monoclinic CsRbRu₂S₄ (space group Cm, no. 8) / r2SCAN+rVV10 / electron effective mass m_n* (density of states) 7.2 m_0 / effective conduction band density of states (300 K) 4.8e+20 cm⁻³ / ΔE to next CB (same spin) 0.00 eV / hole mass 4.1 m_0 / hole DOS effective mass 5.9 m_0 / effective density of states in the valence band at 300 K 3.6e+20 cm⁻³
TiIr on ZnO(0001) / r²SCAN / interface energy E_int -3.74 J/m²
GaC4N2H4Cl3 (space group C2/c) / r2SCAN+rVV10 shifted to the HSE06 gap / n(589 nm) at 33° from the a axis 1.74 / real part of the refractive index for E ∥ b at 589 nm 1.82 / refractive index at 589 nm at 44° to the c axis 1.83
trigonal ordered Sn₀.₇₅Si₀.₂₅O₂ (space group P3m1, no. 156) / EV93 / ε_∞ (isotropic average) 2.330 / directionally averaged long-wavelength refractive index 1.526 / double refraction (n_e − n_o) 0.008
hexagonal LiAl₃B₈ (space group P6/mmm, no. 191), spin-orbit: if heavy / r2SCAN with the coupling to phonons / Sommerfeld coefficient γ (r2SCAN, SOC-corrected where applicable) 4.57 mJ/(mol K²)
K(H2SO4)(HSO4) (space group P21/c) / r²SCAN / bulk modulus B 16 GPa
monoclinic LaScGe₂O₇ (space group C2, no. 5), mobile electrons / r2SCAN with spin–orbit coupling / thermopower at 900 K for a doping level of 1e+18 cm⁻³ -552 μV K⁻¹ / thermopower at 900 K for a doping level of 1e+19 cm⁻³ -355 μV K⁻¹ / thermopower at 900 K for a doping level of 1e+20 cm⁻³ -171 μV K⁻¹ / thermopower at 900 K for a doping level of 1e+21 cm⁻³ -53 μV K⁻¹
monoclinic Fe₂(PO₄)Cl (space group C2/c, no. 15) / r2SCAN+U / principal component of the electric field gradient at the phosphorus site -1.76 ×10²¹ V/m² / quadrupole asymmetry parameter for phosphorus 0.64 / principal component of the electric field gradient at the chlorine site 5.65 ×10²¹ V/m² / quadrupole asymmetry parameter for chlorine 0.46 / magnitude of the Cl quadrupole coupling constant 11.2 MHz / highest pure quadrupole resonance frequency of chlorine 5.77 MHz
hexagonal SrPd₄Al₆ (space group P6̄m2, no. 187) / r²SCAN / visible light transmittance of a 10 nm film 33 % / hyperbolic bandwidth 0.00 eV / ⟨ε_2^inter⟩ (800–2500 nm) 54
tetragonal Ba₄In₂Te₂S₅ (space group P4/mbm, no. 127) / r2SCAN+rVV10 / frequency-pressure slope of the highest phonon mode 6.6 cm-1/GPa / mode Grüneisen parameter of the highest-frequency phonon 0.72 / min. Grüneisen γ (modes ≥ 50 cm-1) 0.2 / B 38 GPa
β-GaSe, Se-site N (N_{Se}), optimal growth conditions for forming the defect / r2SCAN+rVV10 with HSE06 band edges / E_form at the VBM (q = +1) 2.97 eV / E_form at the VBM (q = 0) 2.21 eV / E_form at the VBM (q = -1) 2.43 eV
BaNd2PtO5 (space group P4/mbm) / r²SCAN / in-plane (ab) hole effective mass 5.1 m_0 / hole effective mass along the c axis 1.2 m_0
hexagonal Y₃Mg₃IrCuGa (space group P6̄, no. 174) / r²SCAN / elastic tensor component C11 99.4 GPa / elastic tensor component C12 42.5 GPa / elastic tensor component C13 61.3 GPa / elastic tensor component C33 102 GPa / elastic tensor component C44 48.7 GPa
CV2 (space group P-3m1), +1% uniaxial strain along [0001] / GFN1-xTB (tight binding) / frequency of the lowest Γ-point optical mode (negative values denote imaginary frequencies) 147.2 1/cm
orthorhombic BiInO₃(110)/cubic Si(100) stack / r2SCAN+rVV10 / d_min (film–substrate) 1.61 Å / interfacial dipole -0.530 eV
monoclinic MgMoO₄ (space group C2/c, no. 15), 2D slab, 2 ML / HSE06+D3 / cleaving energy 0.32 J/m²
tetragonal Ti₂GeH (space group I4/mcm, no. 140) / r²SCAN / density 5.63 g/cc / decomposition energy (negative if stable) -13 meV per atom / cohesive energy (E_coh) 4.59 eV per atom / N(E_F) 0.45 per eV per atom
a-(SiO₂)₀.₇₇₆(Na₂O)₀.₂₂₄ / r2SCAN+rVV10 (remark: a learned potential made the glass; this method failed its lab check; its conductivities tend to be low) / AF thermal conductivity at 600 K 0.962 W m⁻¹ K⁻¹
PbSe3 (space group P21/m), (10-3) surface / r2SCAN+rVV10 / γ_surf 0.26 J/m²
tetragonal ordered Mg₀.₅Zn₀.₅Se (space group P4̄m2, no. 115), Mg-site Fe (Fe_{Mg}) / HSE / zero-phonon line for electron capture in charge state +1 2.32 eV / E_rel (e⁻ capture at q = +1) 0.32 eV / mean phonon energy E_ph for capture of an electron by the +1 charge state 27 meV / lower bound to the Huang-Rhys S factor for electron capture at a centre in charge state +1 11.8 / classical ΔE_b for nonradiative electron capture at charge +1 3.10 eV / peak emission energy E_em for electron capture at charge +1 (if radiative) 2.00 eV
β-brass (CuZn) (space group Pm-3m) / DFT-LDA (remark: doubtful: it includes the strain energy of another functional's geometry) / ΔH_f -0.10 eV per atom [lab value: formation enthalpy -23.9 kJ/mol, or -0.124 eV/atom]
Ag3SnTe3 (space group R-3), (0001) surface / r²SCAN / work function φ 4.68 eV
monoclinic Ag₂Cr₂AsS₆ (space group C2/m, no. 12) / r2SCAN and PBEsol+U / highest infrared-active longitudinal optical mode frequency 396 1/cm
P42/mnm MoO2(100) on R-3c InBO3(10-11) / r2SCAN+rVV10 with HSE06 band edges (remark: this method failed a lab check: a barrier's change between two metals on one substrate) / electron barrier height 2.12 eV / hole barrier height 2.64 eV
tetragonal ReAlGe (space group I4mm, no. 107) / r2SCAN shifted to the HSE06 gap / long-wavelength refractive index 4.21 / ε_inf 17.8 / RI at 589 nm 4.82 / birefringence in the long-wavelength limit 0.186 / Δn at 589 nm 1.101 / photon energy hν at the 1 per micron onset of direct absorption 1.15 eV
tetragonal KAgCoBr₄ (space group I4̄, no. 82) / r2SCAN+U+rVV10 / net spin moment 0.43 Bohr magnetons per atom
monoclinic Cu₂HgSiSe₂Te₂ (space group C2, no. 5) / HSE / ΔH_f -0.32 eV per atom
tetragonal Ti₂TaZn₃ (space group P4/mmm, no. 123) / r²SCAN (remark: metallic, and in good metals electrons carry most of the heat) / bulk modulus divided by modulus of rigidity 1.78 / P-wave velocity V_P 5.25 km s⁻¹ / transverse acoustic velocity 2.98 km s⁻¹ / mean acoustic wave velocity 3.31 km s⁻¹ / T_Debye 395 K / minimum lattice contribution to the thermal conductivity 1.0 W m⁻¹ K⁻¹
perovskite KNiF3 (space group Pm-3m) / PBE+D3 / ΔH_f -2.23 eV per atom
monoclinic Ca₆As₂PN (space group P2₁/c, no. 14) / r2SCAN+rVV10 / E_hull 58 meV per atom / cohesive energy (E_coh) 4.06 eV per atom / density 2.93 g/cc
cubic TiCoBeGa (space group F4̄3m, no. 216) / r²SCAN / calculated smallest direct band-gap energy E_g,dir 1.37 eV
trigonal Ba₃P₂S₈ (space group P3̄m1, no. 164) / GW (G0W0@r2SCAN) / calculated bandgap 3.73 eV